Simulation summary

| formula | space group | case | measured | theory | result |
|---|---|---|---|---|---|
| NdCo2As2 | I4/mmm | - | - | r²SCAN | closest Co–As contact distance 2.32 Å; closest Nd–As contact distance 3.17 Å |
| LiBiS2 | R-3m | - | - | r²SCAN+rVV10 | formation energy -0.87 eV per atom |
| ordered Mg0.4Cd0.6Te0.2S0.8 | I-4m2 | conduction electrons | - | r²SCAN + SOC | thermopower at 900 K for a doping level of 1e+18 cm⁻³ -432 μV/K; thermopower at 900 K for a doping level of 1e+19 cm⁻³ -240 μV/K; thermopower at 900 K for a doping level of 1e+20 cm⁻³ -89 μV/K |
| LiZnPO4 | R3 | - | - | r²SCAN | C11 127 GPa; C12 73.0 GPa; C13 51.7 GPa; C33 177 GPa; C44 28.2 GPa; C14 2.1 GPa |
| ordered IrHg0.5Zn0.5In2 | P42/m | - | - | HSE | computed band gap 0.30 eV |
| bulk Janus 3R-MoSeS | - | 300 K | - | r²SCAN+rVV10 | median group velocity of heat-carrying phonons along the direction of lowest thermal conductivity 1.5 km/s; median lifetime of heat-carrying phonons along the direction of lowest thermal conductivity 110 ps |
| FeAuO | Cm | - | - | r²SCAN | formation energy -0.75 eV per atom |
| LiNbO3-type PbZnO3 | R3c | - | - | HSE06 + SOC | intrinsic a-axis conductivity normalised by the relaxation time τ at 900 K 0.011 ×10¹⁸ per Ω m s; σ_c/τ (undoped, 900 K) 0.011 ×10¹⁸ per Ω m s |
| La2PtCuSn4 | Amm2 | (001) surface, ending in half a plane of Sn over Sn and La | - | r²SCAN | electron work function 4.78 eV |
| La2MgGe6 | C2/m | - | - | r²SCAN | magnitude of e²qQ/h at the Mg site 8.34 MHz; position of the highest-frequency peak in the magnesium NQR spectrum 2.40 MHz |
| NiRhCuSb | F-43m | - | - | r²SCAN | n(Sb 5s) per atom summed over filled states 1.5; occupied Sb 5s band centre relative to E_F -11.18 eV; n(Sb 5p) per atom summed over filled states 3.5; occupied Sb 5p band centre relative to E_F -5.20 eV |
| Sc5NbGa6 | C2/m | - | - | r²SCAN | C44 73.5 GPa; C55 35.1 GPa; C66 63.4 GPa; C15 24.6 GPa; C25 4.9 GPa; C35 -18.5 GPa |
| La2Y3Si4 | P21/c | - | - | r²SCAN | magnetization 0.056 T; P(E_F) 34 % |
| Li3Sb2(PO4)3 | P21/c | - | - | r²SCAN | distance to the convex hull 50 meV atom⁻¹; cohesive energy (E_coh) 4.90 eV per atom; theoretical density 3.54 g/cm^3; heat of formation with spin-orbit effects included -2.196 eV per atom |
| BiZrCl2 | P-1 | - | - | r²SCAN+rVV10 | formation energy -1.47 eV per atom |
| Be2SiO4 | R-3 | - | a = 12.47, c = 8.25 Å (diffraction) | LDA | cell parameter a 12.367 Å; c lattice constant 8.168 Å |